{"compound": "CaTlF₃", "space_group": "R-3", "method": "HSE06", "electronic part of the relative permittivity (εel)": 2.37, "lowest optic-mode frequency ω_opt,min [cm^-1]": 51, "maximum phonon frequency ω_max [cm^-1]": 426}
{"compound": "NiZrTbSb₄", "space_group": "Pmm2", "method": "the learned potential PET-OMat, at its own relaxed structure and not DFT's", "MLIP-relaxed volume [Å3/atom]": 23.75, "ML-potential energy of formation for structures optimised with the same potential [eV/atom]": -0.608, "formation energy with respect to competing phases, with relaxations and energies from the same ML interatomic potential [meV atom⁻¹]": 37}
{"compound": "BAs doped to 10^18.5 cm⁻³ with beryllium and grown at 900 °C with the anion chemical potential a fraction 1 of the way from the anion-poor to the anion-rich limit", "method": "r2SCAN", "remark": "an upper limit", "log₁₀(compensating charge density/cm⁻³)": 12}
{"compound": "LiCu2Ge", "space_group": "Fm-3m", "method": "r2SCAN", "average DOS within approximately ±0.2 eV of the Fermi level [states/eV per atom]": 0.224, "avg. Fermi velocity vF [10⁵ m/s]": 11.08}
{"compound": "Ti₂PbSrO₆", "space_group": "P4/mmm", "system": "+2% biaxial strain in the (001) plane", "method": "MACE-MPA-0+D3(BJ) (machine-learned potential)", "strain energy [meV atom⁻¹]": 9.967, "average in-plane normal stress (+ tensile, − compressive) [GPa]": 6.306}
{"compound": "LuNaF₄", "space_group": "R-3m", "method": "r2SCAN", "formation energy from the elements [eV/atom]": -3.89}
{"compound": "La3Mn4Sn4", "space_group": "Immm", "method": "r2SCAN", "V/N [Å3/atom]": 24.8}
{"compound": "WSe₂ doped to 10^19.6 cm⁻³ with niobium and grown at 600 °C with the anion chemical potential a fraction 0 of the way from the anion-poor to the anion-rich limit", "method": "r2SCAN", "log10 of the hole concentration in cm⁻³": 19.60, "acceptor level EA [eV]": 0.0823, "log₁₀(solubility/cm⁻³)": 20.54, "supersaturation (μ − μ_sat) [eV]": -0.362}
{"compound": "Zr₂NH₃", "space_group": "P-3m1", "method": "r2SCAN", "formation energy from the elements [eV/atom]": -0.83}
{"compound": "sinoite (Si₂N₂O)", "system": "at 12 GPa", "method": "LDA", "hole eff. mass (directional harmonic avg.) [m0]": 1.320}
{"compound": "ScP₂", "space_group": "P6/mmm", "method": "PBE", "formation energy from the elements [eV/atom]": -0.55}
{"compound": "GaInMgTe₄", "space_group": "I-4", "method": "DD-r2SCANH with spin-orbit coupling", "calculated bandgap [eV]": 2.31}
{"compound": "GaN", "system": "at 4 GPa", "experiment": "GaN (P63mc) at ambient pressure: volume 11.52 Å³/atom (diffraction)", "method": "PBEsol+D3(BJ)", "V/N [Å3/atom]": 11.4}
{"compound": "Rh₄Ru₂Mo₃B₆", "space_group": "P1", "method": "r2SCAN", "formation energy from the elements [eV/atom]": -0.34}
{"compound": "InAu₃", "space_group": "Pmmn", "system": "no spin", "method": "PBE", "formation energy from the elements [eV/atom]": -0.12}
{"compound": "RbAs", "space_group": "P2₁/c", "method": "HSE06", "calculated Eg (direct) [eV]": 1.37}
{"compound": "rock-salt BaTe", "system": "-2% biaxial strain in the (110) plane", "method": "PBEsol", "Poisson's ratio (Voigt–Reuss–Hill average)": 0.279, "longitudinal wave velocity of the polycrystalline aggregate [km s⁻¹]": 3.354, "polycrystalline transverse sound velocity [km s⁻¹]": 1.857, "Debye temperature from elastic constants [K]": 178.7}
{"compound": "LiF₃", "space_group": "R-3c", "method": "r2SCAN", "V/N [Å3/atom]": 10.4}
{"compound": "YKTe₂", "space_group": "R-3m", "method": "LDA (VWN)", "hole eff. mass (directional harmonic avg.) [m0]": 0.311}
{"compound": "PbThTe", "space_group": "P4/nmm", "method": "r2SCAN+rVV10", "V/N [Å3/atom]": 30.4}
{"compound": "α-Sn", "system": "+1.5% biaxial strain in the (001) plane", "experiment": "unstrained Sn (α (gray tin), Fd-3m): band gap 0.0 eV (zero-gap)", "method": "r2SCAN", "calculated bandgap [eV]": 0.00}
{"compound": "MoOs6Si3", "space_group": "P4mm", "method": "r2SCAN", "density [g/cm^3]": 16.44, "E_hull (compound itself excluded from the hull) [meV atom⁻¹]": 75, "cohesive energy (E_coh) [eV/atom]": 7.01, "electronic DOS g(EF) [per eV per atom]": 0.41}
{"compound": "IrTe(11-20) slab", "space_group": "P6₃/mmc", "method": "PBE", "workfunction [eV]": 4.37}
{"compound": "Be₂PN₃", "space_group": "Cc", "method": "r2SCAN", "formation energy from the elements [eV/atom]": -1.17}
{"compound": "InCdLiS₂", "space_group": "R3m", "method": "PBEsol, of the electrons alone, at long wavelengths", "index of refraction": 2.694, "refractive index anisotropy (Δn)": 0.095}
{"compound": "Sn2Ti2S7Se", "space_group": "P3m1", "method": "LDA", "calculated bandgap [eV]": 0.00}
{"compound": "AlB2-type NbB2", "space_group": "P6/mmm", "method": "r2SCAN", "average DOS within approximately ±0.2 eV of the Fermi level [states/eV per atom]": 0.327, "avg. Fermi velocity vF [10⁵ m/s]": 8.530, "polarization-averaged intraband plasma energy [eV]": 8.656, "ħω_p,ab [eV]": 8.585, "Drude plasma frequency for light polarized along c [eV]": 8.797, "direction-averaged resistivity scaling figure of merit (ρ0λ) [10⁻¹⁶ Ω m²]": 6.024}
{"compound": "Mn3FeSb4", "space_group": "Cmce", "method": "r2SCAN", "site magnetic moment (max.) [Bohr magnetons]": 3.81, "saturation magnetization [T]": 0.95, "absolute spin polarisation at the Fermi level [%]": 3}
{"compound": "PtTe", "space_group": "R-3m", "method": "PBEsol", "formation energy from the elements [eV/atom]": -0.35}
{"compound": "PbMgBa", "space_group": "P4/nmm", "method": "PBE", "net spin moment [Bohr magnetons per atom]": 0.00}
{"compound": "Mg₃Sb₂", "space_group": "P-3m1", "method": "PBE", "calculated Eg (direct) [eV]": 1.02}
{"compound": "antifluorite Li₂S", "space_group": "Fm-3m", "system": "+4.5% shear strain between [110] and [001]", "method": "SCAN", "min. optical phonon freq. at Γ (imag. as negative) [cm^-1]": 303.3}